First-principles data

compound & space group & system & method & remark & result & measured \\
\hline
LuBi2O4Cl & P4/mmm & electrons & r²SCAN with spin–orbit coupling & - & Seebeck coefficient (1e+18 cm⁻³ doping, 600 K) -438 μV/K; Seebeck coefficient (1e+19 cm⁻³ doping, 600 K) -245 μV/K; Seebeck coefficient (1e+20 cm⁻³ doping, 600 K) -90 μV/K & - \\
half-Heusler LuPtSb(110) surface & - & 13.7 Å film & HISS & - & calculated E_gap 0.00 eV & - \\
Nb5N6 & P63/mcm, no. 193 & Cu as a dilute alloying solute & DFT-r2SCAN & it replaces Nb; with a chemical potential of -1.92 eV for the replaced atom & solution energy E_sol (elemental solute reference) 0.66 eV & - \\
wittichenite (BiCu3S3) & - & - & DFT-HSE06 & - & calculated smallest direct gap 1.86 eV; calculated SOC-corrected band gap 1.29 eV; calculated lowest direct energy gap with spin–orbit effects 1.41 eV & band gap 1.2 eV (wittichenite); BiCu3S3 (P212121): smallest direct gap 1.18 eV (film, 80 K, optical absorption onset) \\